First-principles data

compound & space group & system & theory & volume [Å³/atom] & experimental value \\
\hline
BeB₃O₅F & #4 & - & DFT-r2SCAN & 8.0 & - \\
AlAuS₂ & #166 & - & DFT-r2SCAN & 19.4 & - \\
Ga₃Ta & #221 & - & PET-OMAD-S (machine-learned potential) & 15.7 & Ga3Ta (I4/mmm): volume = 16.05 Å³/atom (diffraction) \\
Li4P2S6 & P-31m & - & DFT-r2SCAN & 17.6 & Li4P2S6 (P321): volume = 17.53 Å³/atom (298 K, diffraction) \\
MnTe & #129 & - & DFT-r2SCAN & 30.8 & MnTe (P63/mmc): volume = 26.62 Å³/atom (diffraction) \\
CuPt-ordered InGaP2 & R3m & -3.6% biaxial strain in the (10-10) plane & GFN1-xTB (tight binding) & 23.1 & - \\
ZrO₂ & #137 & - & DFT-r2SCAN & 11.3 & volume = 11.16 Å³/atom (diffraction) \\
PdCl₂ & #160 & - & DFT-PBE & 35.1 & PdCl2 (Pnnm): volume = 23.33 Å³/atom (diffraction) \\